1. Ba3Li2ZnCd3Ga6 in C2: DFT (r2SCAN) cell volume per atom 24.2 Å^3/atom
2. BaTi4O9 in Pmmn: DFT (r2SCAN) cell volume per atom 12.5 Å^3/atom
3. dietzeite (Ca2CrO4(IO3)2·H2O): DFT (r2SCAN) cell volume per atom 13.6 Å^3/atom
4. IrNiLa2O6 in P21/c, no. 14: r2SCAN+U cell volume per atom 12.4 Å^3/atom
5. AlNaP2S6 in P-31c, no. 163: DFT (r2SCAN) cell volume per atom 21.9 Å^3/atom
6. PtInSn in F-43m: OFR2 cell volume per atom 21.8 Å^3/atom
7. Ti3LiN2 in P63/mmc, no. 194: DFT (r2SCAN) cell volume per atom 12.8 Å^3/atom
8. Pt3Ta in Fmmm, no. 69: PET-MAD-S 1.6 (machine-learned potential) cell volume per atom 15.6 Å^3/atom; vs experiment: Pt3Ta (Pmmn): volume 15.39 Å³/atom (diffraction)